Calculated properties

Calculations on the (1 0 0) surface of Ba3CrO5 (space group I4/mcm, #140) (top layer Ba, then 2 O) with r²SCAN+U (remark: The ionisation energy lies outside the usual range, so it may be wrong) yield a vertical relaxation of surface barium (negative towards the centre of the slab) of -0.35 Å.
Calculations on Mg6GaSn5 (space group P2/m) with r2SCAN yield a cell volume per atom of 22.7 Å3/atom.
Calculations on Bi2CuPtO6 (space group P21/c, #14) with r2SCAN yield a Bi phonon band center of 103 cm-1, a Cu phonon band center of 195 cm-1, a Pt phonon band center of 191 cm-1 and an O phonon band center of 409 cm-1.
Calculations on Ga2AlP2As (space group I-4m2, #119) (pressure: 3 GPa) with PBEsol yield a lowest optical phonon frequency at Γ (imaginary shown as negative) of 79.09 cm-1, an orientation-averaged phonon thermal conductivity at room temperature of 30.07 W m⁻¹ K⁻¹, a 300 K lattice thermal conductivity (LTC) transverse to the c axis of 32.95 W m⁻¹ K⁻¹ and a directionally averaged lattice thermal conductivity at room temperature without isotope scattering of 30.53 W m⁻¹ K⁻¹.
Calculations on I4/m Ti5Te4(110) on P4mm BaTiO3(210) with r²SCAN+rVV10 (remark: this method failed a lab check: work of separation) yield an interfacial work of separation of 1.05 J/m².
Calculations on Be on Ga's site next to Si on Ga's site in beta-Ga2O3 (space group C2/m) with r2SCAN yield a (1+/0) donor level above the valence band of 0.05 eV.
Calculations on La4Pd12Ag (space group Im-3m, #229) with r2SCAN yield a real part of the relative permittivity at 633 nm of 10 and an imaginary part of the dielectric function at 633 nm of 19.
In the lab, unstrained C10H12N2O8S2 (P-1) shows a volume of 10.53 Å³/atom (diffraction). Calculations on C10H12N2O8S2 (space group P-1, #2) (-1% biaxial strain parallel to (001)) with rVV10 yield a cell volume per atom of 10.2 Å3/atom.
Calculations on KNa2CuO2 (space group I4mm, #107) with r2SCAN yield a cell volume per atom of 16.8 Å3/atom.
With r2SCAN, we obtain for LaTiIr2Al (space group I-4m2, #119) a 5d orbital population per Ir atom (occupied states) of 8.1, a band center ε_5d − EF of occupied Ir states of -3.14 eV, a 3p orbital population per Al atom (occupied states) of 2.1 and a band center ε_3p − EF of occupied Al states of -3.53 eV.
Calculations on TiNb2O7 (space group Cm, #8) with r2SCAN yield a pressure coefficient of the band gap dE_g/dP of 1.4 meV/GPa, a calculated ∂Eg/∂(ln V) of -0.25 eV and a bulk modulus B of 177 GPa.
With HSE06, we obtain for the ZnTe(110)/AlInAs2(100) [zincblende (110)] interface (remark: not checked against measurements) a valence band offset Ev(ZnTe) − Ev(AlInAs2) of 0.00 eV and a conduction band offset Ec(ZnTe) − Ec(AlInAs2) of 0.62 eV.
Calculations on Ag3Au12In (space group P-6m2, #187) with r2SCAN yield an orbital-resolved DOS at EF for Ag 4d (eV⁻¹ per Ag atom) of 0.046, an orbital-resolved DOS at EF for Au 5d (eV⁻¹ per Au atom) of 0.097, an orbital-resolved DOS at EF for In 5s (eV⁻¹ per In atom) of 0.11 and an orbital-resolved DOS at EF for In 5p (eV⁻¹ per In atom) of 0.54.
Calculations on MgPdPt2O6 (space group Cmmm) (at 300 K) with r2SCAN yield a phonon thermal conductivity along the a axis of 29 W m⁻¹ K⁻¹, a lattice thermal conductivity κl in the b direction of 20 W m⁻¹ K⁻¹ and a lattice thermal conductivity along the c axis of 40 W m⁻¹ K⁻¹.
Calculations on the interface between a-In0.6Nb0.4O1.9 and 4H-SiC with r²SCAN with hybrid band edges (remark: a learned potential made the glass) yield a hole injection barrier of 2.20 eV.
Calculations on AgAlS2 (space group Pna21, #33) (uniaxially strained by +1.5% along [001]) with HSE12s yield a conduction-band effective mass of 0.24 mₑ.
Calculations on the (0 0 1) surface of Bi3O2S3 (space group I4/mmm, #139) (top layer S, then Bi) with r²SCAN+rVV10 yield a surface formation energy of 0.30 J/m².
Calculations on Sr7Pt8GaOF47 (space group P1) with r²SCAN0 yield a calculated band gap of 4.56 eV.
Calculations on YZn8 (space group I4/mmm, #139) with r2SCAN yield a distance between nearest zinc atoms of 2.57 Å and an Y–Zn nearest-neighbor distance of 2.92 Å.
Calculations on Al6C3N2 (space group R-3m, #166) with GW (G0W0@HSE06) yield a calculated direct gap Eg^dir of 1.89 eV, a quasiparticle weight at the valence band maximum of 0.80 and a QP renormalization factor Z_CBM of 0.82.
With r2SCAN, we obtain for Fe3Zn5 (space group Cmmm, #65) a D(EF) of 0.33 per eV per atom.
With r2SCAN, we obtain for NiPd (space group Pmma, #51) a degree of spin polarization of the current of 25 %.
With r2SCAN, we obtain for Pr2Co2Al (space group Immm, #71) an orbital-resolved DOS at EF for Pr 5d (eV⁻¹ per Pr atom) of 0.58, an orbital-resolved DOS at EF for Co 3d (eV⁻¹ per Co atom) of 0.45 and an orbital-resolved DOS at EF for Al 3p (eV⁻¹ per Al atom) of 0.46.
Calculations on Ra2AsI (space group R-3m, #166) with r²SCAN+rVV10 yield a VB1–VB2 splitting of 0.00 eV.